BaCO3 [Pmmn], F on O's site, site 4e at 0.25 0.55 0.63, in the growth that favours it most / r²SCAN with HSE06 band edges (remark: further charges may be stable) / formation energy with Fermi level at valence band top (charge +1): -0.92 eV / formation energy with Fermi level at valence band top (charge 0): 2.57 eV / formation energy with Fermi level at valence band top (charge -1): 6.24 eV
Cd₆S₂Se₃Te [Cm, #8], biaxially strained by +0.8% in the (001) plane / DFT-HSE06 / longest distance from Se to its first shell of neighbours: 2.700 Å / strain normal to the (001) plane: -0.946 %
PrInO₃ [Pnma, #62], nitrogen incorporated on the oxygen sublattice, crystallographic site 8d, x/a = 0.2, y/b = 0.56, z/c = 0.69 / r²SCAN with HSE06 band edges (remark: further charges may be stable) / zero phonon line (electron capture at charge 0): 2.26 eV / relaxation energy (electron capture at charge 0): 0.98 eV / mean phonon energy (electron capture at charge 0): 46 meV / lower bound on the Huang Rhys factor (electron capture at charge 0): 21.1 / classical barrier to nonradiative capture (electron capture at charge 0): 0.42 eV / emission peak if radiative (electron capture at charge 0): 1.28 eV
WMoRu6 [P-6m2] / DFT-r2SCAN / plasma frequency: 5.78 eV / rms Fermi velocity: 4.12 ×10⁵ m/s / resistivity times mean free path: 6.72 ×10⁻¹⁶ Ω m² / lowest plasma frequency: 5.02 eV / highest plasma frequency: 7.06 eV / resistivity times mean free path along best axis: 4.28 ×10⁻¹⁶ Ω m²
AuCl [I41/amd] / DFT-HSE06 / theoretical widest gap near the Fermi level: 3.272 eV / theoretical gap between filled and empty levels: 3.272 eV
Pa2CH2 [P-3m1] / DFT-r2SCAN / mean Bader charge (Pa): 1.70 e / mean Bader charge (C): -2.01 e / mean Bader charge (H): -0.69 e
amorphous Sb28Ge24Te26S22 / r²SCAN+rVV10 (remark: a learned potential made the glass) / density: 5.038 g/cm³ / Young's modulus: 25.639 GPa / mean coordination: 2.827 / mean bond length: 2.641 Å / formation energy: -0.039 eV/atom
Pm-3m PrCd(100) on P42/nmc HfO2(001) / r²SCAN+rVV10 (remark: this method failed a lab check: work of separation) / work of separation: 1.67 J/m²
TmCuB₅O₁₀ [Ibam, #72] / r²SCAN+U / volume: 9.7 Å³ per atom [observed: TmCuB5O10 (Iba2): volume 9.78 Å³/atom (diffraction)]
BaLuCuFeO5 [P4mm], (103) surface, ending in half a plane of O over Ba, O and Fe / r²SCAN+U / work function: 4.56 eV
BaWO4 [P21/c], N on O's site, site 4e at 0.22 0.73 0.55 / r²SCAN with HSE06 band edges / zero phonon line (electron capture at charge 0): 2.97 eV / relaxation energy (electron capture at charge 0): 1.30 eV / mean phonon energy (electron capture at charge 0): 57 meV / lower bound on the Huang Rhys factor (electron capture at charge 0): 22.7 / classical barrier to nonradiative capture (electron capture at charge 0): 0.53 eV / emission peak if radiative (electron capture at charge 0): 1.67 eV
Ta₂BSe₂ [R-3m, #166], isolated sheet, number of layers: 1 / DFT (LDA) (remark: doubtful: it includes the strain energy of another functional's geometry) / energy of formation: -0.78 eV per atom
CrMoO4 [Cmmm] / r²SCAN+U shifted to the HSE06 gap / theoretical onset above band gap: 0.78 eV / onset of direct absorption at 10 per μm: 2.73 eV / direct absorption at 589 nm: 1.7 per μm / efficiency of an ideal solar cell 0.5 μm thick by direct absorption: 11.9 %
EuAgTiO₄ [Pbcm, #57] / DFT-r2SCAN / field gradient Vzz (Ag): -2.52 ×10²¹ V/m² / field gradient's asymmetry (Ag): 0.23 / field gradient Vzz (Ti): 2.41 ×10²¹ V/m² / field gradient's asymmetry (Ti): 0.34 / quadrupole coupling size (Ti): 14.4 MHz / highest NQR line (Ti): 3.04 MHz
KCdCl₃ [Pnma, #62] / r²SCAN+rVV10 / bulk over shear modulus: 2.09 / longitudinal sound speed: 3.62 km/s / transverse sound speed: 1.96 km/s / mean sound speed: 2.19 km/s / Debye temperature: 222 K / minimum lattice thermal conductivity: 0.49 W/(m K)
NaGd₂RuO₆ [P2₁/c, #14] / DFT-r2SCAN / distance to the next valence band of its spin: 0.00 eV